First-principles data

crystal  space group  system  theory  remark  result  experiment
AlBi2Ti4  I4/mcm, No. 140  -  r2SCAN  -  energy of formation -0.3 eV per atom  -
CuInLa2Si2  P-6m2, No. 187  -  MACE-MPA-0 (machine-learned potential)  -  lowest optical phonon at the zone centre (negative if imaginary) -98.77 cm⁻¹  -
Al5CaZn2  Immm, No. 71  -  r2SCAN  -  field gradient Vzz (Ca) 1.06 ×10²¹ V/m²; field gradient's asymmetry (Ca) 0.58; quadrupole coupling size (Ca) 1.05 MHz; highest NQR line (Ca) 0.216 MHz; field gradient Vzz (Zn) -1.43 ×10²¹ V/m²; field gradient's asymmetry (Zn) 0.77  -
ordered Cd0.5Zn0.5S  I-42d, No. 122  -  HSE06  -  calculated band gap 2.5 eV  -
Co2Ga3  P-3m1, No. 164  -  r2SCAN  the magnetic order is undecided  largest atomic moment 0.72 μB; magnetisation 0.23 T; size of the spin polarisation at Fermi level 44 %; lead of parallel spins over the best other order 1 meV per magnetic atom  -
Cu9In2Ti  R-3m, No. 166  point defect Pb_In, 1/8 substitution  PBEsol  doubtful  substitution energy 0.7 eV  -
defect chalcopyrite Al2CdTe4  -  point defect Mg_Al, 2c site (0, 0.5, 0.25)  r2SCAN+rVV10 with HSE06 band edges  further charges may be stable  unpaired electrons (charge 0) 1; unpaired electrons (charge -1) 0.00  -
Li2NpO6Pb2  P-3, No. 147  -  r2SCAN+rVV10  -  field gradient Vzz (Li) 0.197 ×10²¹ V/m²; field gradient's asymmetry (Li) 0.00; quadrupole coupling size (Li) 0.191 MHz; highest NQR line (Li) 0.095 MHz; field gradient Vzz (Pb) -37.5 ×10²¹ V/m²; field gradient's asymmetry (Pb) 0.00  -
La2ZnIrO6  R-3  -  r2SCAN  -  site moments (Ir) 0.47 μB  La2ZnIrO6 (monoclinic double perovskite, P21/c): ordered moment 0.87 μB (for Ir, 1.8 K, neutron powder diffraction)
AlBa2O6Ta  R-3m, No. 166  300 K  r2SCAN  -  lattice thermal conductivity 5.0 W/(m K); isotopically pure lattice thermal conductivity 5.0 W/(m K); lattice thermal conductivity in 100 nm grains 3.5 W/(m K); lattice thermal diffusivity 2.1 mm²/s; isochoric heat capacity 2.42 MJ/(m³ K); heat capacity weighted anharmonic linewidth percent of frequency 1.9  -
orthorhombic CoB(210) on top of chalcopyrite CaGeN2(001)  -  -  r2SCAN+rVV10  -  shortest distance across 1.43 Å; interface dipole 1.79 eV  -
(NH3OH)N5·2H2O  P21/c, No. 14  -  HSE06+D3  -  volume 9 Å³ per atom  volume 9.18 Å³/atom (173 K, diffraction)
BaGdAgSeS2  Cmcm  -  r2SCAN+rVV10  -  distance to the next valence band of its spin 0.00 eV  -
B4WY  Pbam, No. 55  -  GW (G₀W₀@HSE06)  -  calculated band gap 0.5 eV  -
Rh2Sn2Ti  Pmmn, No. 59  -  r2SCAN  -  resistivity times mean free path along worst axis 105 ×10⁻¹⁶ Ω m²; spin polarisation of current 19 %  -
B4ScTa  P6/mmm, No. 191  same cell size and shape as ScVB4  PBEsol  -  resistivity from phonons at 300 K (in the basal plane) 5.183 μΩ cm; resistivity from phonons at 300 K (along c) 9.165 μΩ cm; electron-phonon coupling constant λ 0.172; electrons' mean free path at 300 K 34.39 nm  -
Ni2Si2Zr  I4/mmm, No. 139  -  PBEsol  -  density of states within about 0.4 eV of the Fermi level 0.606 states/eV per atom  -
monoclinic Ga2O3(100) with a matlockite-type CaHBr(001) overlayer  -  -  r2SCAN+rVV10 with HSE06 band edges  -  valence offset (film less substrate) 0.702 eV; conduction offset (film less substrate) 1.69 eV  -
LaMnSb2  P4/nmm, No. 129  -  r2SCAN+rVV10  -  energy of formation -0.9 eV per atom  -
Cu2MoO4  Fddd  interstitial O, in the growth that favours it most  r2SCAN with HSE06 band edges  further charges may be stable  formation energy with Fermi level in mid gap 0.83 eV  -
CsAu2P  Cmcm  (110) surface, 8.7 Å film  HSE12  -  surface electron affinity 2.4 eV  -
Cu2HfTe3  C2/m, No. 12  -  r2SCAN  -  r2SCAN gap without the coupling 0.21 eV  -
Ba3Bi2MgO9  P-3m1, No. 164  holes  r2SCAN with spin–orbit coupling  The undoped crystal's own electrons and holes change the coefficient by 10 μV/K or more up to 10²¹ per cm³ at 300 K, up to 10²¹ at 600 K and up to 10²¹ at 900 K, and the second set's often at heavier doping and lower temperature too. Those values, of which some even have their sign reversed, hang on the overlap, and on giving electrons and holes the same relaxation time. r2SCAN can close a real gap. HSE06 gives these bands a gap of 0.74 eV  highest power factor over relaxation time (300 K) 25 ×10¹⁰ W/(m K² s); highest power factor over relaxation time (600 K) 32 ×10¹⁰ W/(m K² s); highest power factor over relaxation time (900 K) 25 ×10¹⁰ W/(m K² s)  -
Ba2GeN4Si  I-4, No. 82  -  r2SCAN+D3(BJ)  -  lowest optical phonon at the zone centre (negative if imaginary) 111.0 cm⁻¹; mean electronic relative permittivity 5.660; long-wavelength refractive index (mean over directions) 2.379; birefringence (extraordinary less ordinary index) -0.102  -